First-principles data

Formula & Symmetry & Case & Theory & Remark & Result & experimental value \\
\hline
HgIn$_4$P$_4$S & No. 160 & - & r2SCAN+rVV10 & - & shear modulus μ 30 GPa; elastic modulus (E) 78 GPa & - \\
HfTiPd4Zn2 & P4/mmm & - & r²SCAN & - & size of the Ti NMR quadrupolar coupling C$_Q$ 1.76 MHz; highest ν$_{NQR}$(Ti) 0.376 MHz; electric field gradient (EFG) V$_{zz}$ at palladium nuclei 0.81 ×10²¹ V/m²; η of the EFG at Pd 0.72; size of the Pd NMR quadrupolar coupling C$_Q$ 12.9 MHz; highest ν$_{NQR}$(Pd) 3.58 MHz & - \\
Mg-Pt-Ag compound Mg$_2$PtAg & No. 65 & - & PET-MAD-S 1.6 (machine-learned potential) & - & minimum optical phonon frequency ω$_{min}$ at the Γ point (imaginary modes negative) 22.48 1/cm & - \\
manganese iron silicide MnFeSi$_2$ & No. 4 & - & r2SCAN+DMFT at 600 K with a fixed double counting & - & magnetic-ion contribution to the states at the poorer edge of the DMFT gap (0 if there is no gap or a wide band sets it) 0.00 % & - \\
(B$_2$H$_4$Br$_2$)(H$_2$) & No. 2 & - & r2SCAN+rVV10 & - & hull distance 0.0 meV per atom; atomization energy per atom 3.14 eV/atom; D$_{calc}$ 2.07 g/cc & - \\
Ca-Mg-Ir compound CaMgIr & No. 189 & - & r²SCAN & - & avg. Bader charge (Ca) 1.31 e; avg. Bader charge (Mg) 1.46 e; avg. Bader charge (Ir) -2.77 e & - \\
copper scandium telluride CuScTe$_2$ & No. 160 & - & r2SCAN+rVV10 and r2SCAN & - & maximum squared thickness-shear coupling factor 2.5 %; maximum e$_{31}$,f of a clamped film 0.51 C/m²; maximum energy harvesting figure of merit 1.3 GPa & - \\
gamma-C2S & No. 62 & substitutional F on the O site ($\mathrm{F_{O}}$), site 4c at 0.04 0.25 0.7 & r2SCAN with HSE06 band edges & - & (+/-) level relative to the valence band maximum 4.42 eV; (+/-) level's depth below the conduction band minimum 1.50 eV & - \\
C$_3$H$_4$I$_2$O$_2$ & No. 14 & at 0.5 GPa & rVV10 & - & cell volume per atom 15.4 A^3/atom & C3H4I2O2 (P21/c) at ambient pressure: volume 16.35 Å³/atom (130 K, diffraction) \\
Hf5IrZn4 & P4/mmm & - & r²SCAN & - & ε$_2$^inter(3 eV) 14; ε$_2$^inter(5 eV) 9.7 & - \\
K$_5$(CN$_2$)$_3$ & No. 229 & - & r²SCAN & - & real dielectric function ε$_1$(633 nm) 2.5; imaginary permittivity ε″ at 633 nm 0.01 & - \\
cesium tin sulfide CsSnS$_3$ & No. 2 & - & r2SCAN+rVV10 & - & one-dimensional rms displacement of Cs atoms at 0 K 0.052 Å; one-dimensional rms displacement of Sn atoms at 0 K 0.041 Å; one-dimensional rms displacement of S atoms at 0 K 0.060 Å & - \\
Y-Cu-Al compound Y$_{12}$Cu$_6$Al & No. 204 & - & r²SCAN & - & elastic modulus c$_{11}$ 95.3 GPa; elastic modulus c$_{12}$ 40.1 GPa; elastic modulus c$_{44}$ 31.4 GPa & - \\
Pb(OH)At & No. 62 & - & r²SCAN & - & shortest O–H bond length 0.97 Å; shortest Pb–O bond length 2.37 Å; shortest H–At bond length 3.16 Å & - \\
C14H16Cl2N4O4 & C2/c & - & r2SCAN+rVV10 & - & theoretical energy band gap 3.16 eV & - \\
BaSr3Mg2 & P4mm & - & r²SCAN & - & ΔH$_f$ -0.03 eV/atom & - \\
Mn-Ni-Zn compound Mn$_2$Ni$_4$Zn$_3$ & No. 12 & - & GGA-PBEsol & - & net magnetization 0.84 μB per atom & - \\
CaNb2O3(PO4)2 & C2/c & (100) surface, ending in half a plane of CaO over O & r²SCAN & - & theoretical surface bandgap E$_g$ 3.11 eV & - \\
copper(I) antimonide & No. 139 & - & vdW-DF-cx & - & cell volume per atom 14.5 A^3/atom & - \\
YZnPS & No. 166 & - & r2SCAN+rVV10 & - & hull distance 80 meV per atom; atomization energy per atom 4.53 eV/atom; D$_{calc}$ 4.15 g/cc & - \\
La-Pt-Zn compound LaPt$_2$Zn$_5$ & No. 71 & - & r²SCAN & - & electric field gradient (EFG) V$_{zz}$ at lanthanum nuclei 15.9 ×10²¹ V/m²; η of the EFG at La 0.27; size of the La NMR quadrupolar coupling C$_Q$ 79.0 MHz; highest ν$_{NQR}$(La) 16.8 MHz & - \\
Zr-In-Zn compound ZrIn$_2$Zn & No. 139 & - & PET-OMat-S (machine-learned potential) & - & polycrystalline shear modulus in the Voigt-Reuss-Hill approximation 32.51 GPa; E$_{Hill}$ 84.66 GPa; c$_{11}$ 95.70 GPa; c$_{12}$ 71.57 GPa; c$_{13}$ 50.59 GPa; c$_{33}$ 105.5 GPa & - \\
molybdenum manganese tin nitride Mo$_2$MnSnN & No. 123 & - & r²SCAN & - & 5p-projected electron count per Sn site in the occupied bands 2.8; mean energy of the filled tin 5p states measured from the Fermi level -4.06 eV; 2p-projected electron count per N site in the occupied bands 4.1; mean energy of the filled nitrogen 2p states measured from the Fermi level -6.48 eV & - \\
Y-Cu-Bi compound Y$_4$Cu$_3$Bi$_8$ & No. 115 & - & r2SCAN+rVV10 & - & N(E$_F$) with SOC 0.31 per eV per atom & - \\
barium calcium tin oxide Ba$_3$CaSn$_2$O$_9$ & No. 164 & - & r²SCAN & - & net μ$_{spin}$ (SOC) 2.00 μB per formula unit & - \\
CuInF6 & R-3 & at 600 K & r²SCAN & - & cubic anharmonicity of the forces at classical thermal amplitudes as a percentage of the harmonic term 29; 4ph percentage of the scattering rate of heat-carrying modes 16; percent of lattice heat conduction due to interband phonon tunneling 12 & - \\
CdSnBrCl$_3$ & No. 63 & - & r2SCAN+rVV10 shifted to the HSE06 gap & - & energy at which direct absorption first reaches 1 per micrometre 3.30 eV; theoretical optical absorption onset relative to E$_g$ 0.04 eV; energy at which direct absorption first reaches 10 per micrometre 3.38 eV; absorption coefficient at 589 nm from direct transitions 0.00 per μm; ideal PCE at 0.5 μm absorber thickness (direct transitions only) 2.2 % & - \\
AgCu4In3 & P3m1 & - & r²SCAN & - & cell volume per atom 17.2 A^3/atom & - \\
Y-Sc-Ru compound Y$_2$ScRu$_2$ & No. 71 & - & r²SCAN & - & DOS at E$_F$ 0.67 per eV per atom & - \\
CsVOBrCl3 & P1 & - & PET-OMAD-S (machine-learned potential) & without LO-TO splitting & ω$_{max}$(Γ) 1033 1/cm & - \\
AlSiO3 & P-31m & - & rMS-RPBEl & - & ΔH$_f$ -2.44 eV/atom & - \\
hafnium titanium niobium carbide Hf$_2$TiNbC$_4$ & No. 10 & (10-1) facet & r²SCAN & - & surface energy per unit area 1.71 J/m2 & - \\